Crystal & Symmetry & Case & Method & Mean atomic volume [Å3/atom] & experimental value \\
\hline
AuPt5 & P4/mmm & at 10 GPa & HSE06 & 15 & - \\
CaSc2Si2 & P4/mbm & - & r2SCAN & 21 & - \\
ordered CdSiSb0.5P1.5 & C2 & - & r2SCAN & 23 & - \\
ordered Sr2Mg0.5Zn0.5AlIn2 & P1 & - & LDA & 26 & - \\
HKSn & Ama2 & (001) biaxial strain, ε = -1% & PET-OMAD-S (machine-learned potential) & 26 & - \\
C16H16ClNO2S2 & Pc & - & r²SCAN+rVV10 & 10 & - \\
TaIr5Al4 & P4/mmm & - & r²SCAN+rVV10 & 14 & - \\
C3H9Br2IS & C2/c & at 4 GPa & rev-vdW-DF2 & 12 & C3H9Br2IS (C2/c) at ambient pressure: volume = 15.46 Å³/atom (293 K, diffraction) \\